First-principles data

According to PET-OMAD, quasi-harmonic to first order, at constant pressure (on a structure that the potential relaxed and DFT didn't), CsCaOs4P4 (space group P4/mmm) has a constant-pressure heat capacity at 300 K from a machine-learning potential of 225 J/(mol K).

According to a learned potential, quasi-harmonic to first order, at constant pressure, on a structure that the potential relaxed and DFT didn't, LuYSnC (space group P63mc) has a constant-pressure heat capacity at 300 K from a machine-learning potential of 90.8 J/(mol K).

At the a learned potential, quasi-harmonic to first order, at constant pressure, on a structure that the potential relaxed and DFT didn't level, YRu2Si2 (space group I4/mmm) shows a constant-pressure heat capacity at 300 K from a machine-learning potential of 110.5 J/(mol K).

According to a learned potential, quasi-harmonic to first order, at constant pressure, on a structure that the potential relaxed and DFT didn't, Ni3TlAs (space group P-6m2) has a constant-pressure heat capacity at 300 K from a machine-learning potential of 122.5 J/(mol K).

At the a learned potential, quasi-harmonic to first order, at constant pressure, on a structure that the potential relaxed and DFT didn't level, Ba4Bi3 (space group I-43d) shows a constant-pressure heat capacity at 300 K from a machine-learning potential of 177.1 J/(mol K).

According to a learned potential, quasi-harmonic to first order, at constant pressure, on a structure that the potential relaxed and DFT didn't, LuRu2Sb (space group Fm-3m) has a constant-pressure heat capacity at 300 K from a machine-learning potential of 96.0 J/(mol K).

At the a learned potential, quasi-harmonic to first order, at constant pressure, on a structure that the potential relaxed and DFT didn't level, YAl6SiP8 (space group P3m1) shows a constant-pressure heat capacity at 300 K from a machine-learning potential of 334 J/(mol K).

According to a learned potential, quasi-harmonic to first order, at constant pressure, on a structure that the potential relaxed and DFT didn't, Ho2TlGe2 (space group P4/mbm) has a constant-pressure heat capacity at 300 K from a machine-learning potential of 124.5 J/(mol K).

According to PET-OMAD, quasi-harmonic to first order, at constant pressure (on a structure that the potential relaxed and DFT didn't), LiCaPt (space group P-62m) has a constant-pressure heat capacity at 300 K from a machine-learning potential of 70.2 J/(mol K).

At the a learned potential, quasi-harmonic to first order, at constant pressure, on a structure that the potential relaxed and DFT didn't level, Mg2Pd5ZnB2 (space group P4/mbm) shows a constant-pressure heat capacity at 300 K from a machine-learning potential of 229 J/(mol K).

At the a learned potential, quasi-harmonic to first order, at constant pressure, on a structure that the potential relaxed and DFT didn't level, AgCu3S2 (space group P21) shows a constant-pressure heat capacity at 300 K from a machine-learning potential of 143.4 J/(mol K).

At the PET-OMAD, quasi-harmonic to first order, at constant pressure (on a structure that the potential relaxed and DFT didn't) level, NbO (space group Pm-3m) shows a constant-pressure heat capacity at 300 K from a machine-learning potential of 41.2 J/(mol K). As measured, it has a heat capacity of 41.3 J/(mol K) (298.15 K, evaluated compilation).